Simulation summary

Ta4As5P3 [P1, no. 1] / HISS / volume 16.8 Å³/atom
Hg4Rb3KCs4Te4 [P222, no. 16] / HSE06 / volume 43.5 Å³/atom
YSrLiSe3 [C2/m, no. 12] / r²SCAN+rVV10 / volume 25.2 Å³/atom
MgS [F-43m] / PBEsol / volume 22.6 Å³/atom [measured: MgS (Fm-3m): volume = 17.61 Å³/atom (diffraction)]